mBEEF gives a Pb dopant on a Si site in Sc3SiC (space group Pm-3m, No. 221) (1/8 substitution) (remark: doubtful: it includes the strain energy of another functional's geometry) a substitution energy of -0.4 eV.
r2SCAN+rVV10 predicts that AuI (space group P42/ncm) has an electron density of states mass of 1.3 m_e, an effective density of conduction states at 300 K of 3.8e+19 per cm³, a distance to the next conduction band of 0.00 eV, a hole mass of 0.60 m_e, a hole density of states mass of 1.2 m_e and an effective density of valence states at 300 K of 3.2e+19 per cm³.
r2SCAN+rVV10 gives AsSF (space group P2_1/m, No. 11) an energy above hull of 54 meV/atom, a cohesive energy of 3.40 eV/atom and a density of 3.38 g/cm³.
r2SCAN+D3(BJ)-ATM gives LaNbS4 (space group I41/a) a mean electronic relative permittivity of 7.609 and a long-wavelength refractive index (mean over directions) of 2.758.
In the lab, ZnTe (phase not stated) shows a zone-centre LO phonon of 210 cm⁻¹ (20 K, fluorescence and absorption). r2SCAN+rVV10 and r2SCAN gives ZnTe (zinc telluride) (space group P6_3mc, No. 186) a strongest infrared line of 181 cm-1, a strongest infrared line's intensity of 171 km/mol, a total infrared intensity of 267 km/mol and a highest polar longitudinal frequency of 208 cm-1.
r2SCAN+rVV10 gives RbTl2Sn2Cl7 (rubidium thallium tin chloride) (space group Imm2, No. 44) a band centre from the valence band top (filled shells, Sn 5s) of -5.14 eV, an electrons per atom (filled shells, Sn 5p) of 1.5, an electrons per atom (filled shells, Cl 3p) of 5.5 and a band centre from the valence band top (filled shells, Cl 3p) of -2.96 eV.
When B2S3 (phase not stated) is measured, the band gap is 3.7 eV. G0W0 with the Bethe-Salpeter equation (from r2SCAN) predicts that B2S3 (space group P21/c) (remark: estimated for the indirect exciton, with the direct one at 3.22 eV) has a computed optical gap by G0W0 and the Bethe-Salpeter equation of 2.76 eV.
HSE06 predicts that LaPdGe2 (lanthanum palladium germanide) (space group Cmcm, No. 63) has a density of states within about 0.4 eV of the Fermi level of 0.328 states/eV per atom.
r2SCAN gives Ca3Mg (space group Pm-3m) a reflectance (450 nm) of 61 %, a reflectance (550 nm) of 78 %, a reflectance (633 nm) of 79 % and a reflectance (650 nm) of 78 %.
r2SCAN gives Cd3BeS4 (space group I-42m) a density of 4.47 g/cm³, an energy above competing phases of 32 meV/atom and a cohesive energy of 3.23 eV/atom.
As measured, DyVO4 (I41/amd) has a C11 of 242 GPa and a C12 of 50 GPa. BLYP gives DyVO4 (space group I41/amd) an isotropic shear modulus of 49.3 GPa, an isotropic Young's modulus of 130 GPa, an isotropic Poisson's ratio of 0.322, an elastic constant C11 of 219 GPa, an elastic constant C12 of 40.6 GPa and an elastic constant C13 of 78.9 GPa.
r2SCAN predicts that the Hf-Bi compound Hf8Bi (space group I4/mmm, No. 139) has a plasma frequency of 2.84 eV, a rms Fermi velocity of 3.01 ×10⁵ m/s, a resistivity times mean free path of 19.8 ×10⁻¹⁶ Ω m², a lowest plasma frequency of 2.73 eV, a highest plasma frequency of 2.90 eV and a resistivity times mean free path along best axis of 19.1 ×10⁻¹⁶ Ω m².
HSE06+D3 gives PoS2 (space group P-3m1, No. 164) a computed least direct gap of 1.11 eV, a computed band gap with spin-orbit coupling of 0.20 eV and a density of 6.18 g/cm³.
r2SCAN gives Tl2SnF4 (space group P21/m) a formation energy of -2.1 eV per atom.
r2SCAN+rVV10 gives CsBiMgTeO6 (space group P312, No. 149) a magnetic moment of 0.0 μB per atom.
r2SCAN+rVV10 gives Pt(100) grown on Zr3Te(110), fit 2 a work of separation of 6.20 J/m², a shortest distance across of 2.46 Å and a contact potential of 2.29 eV.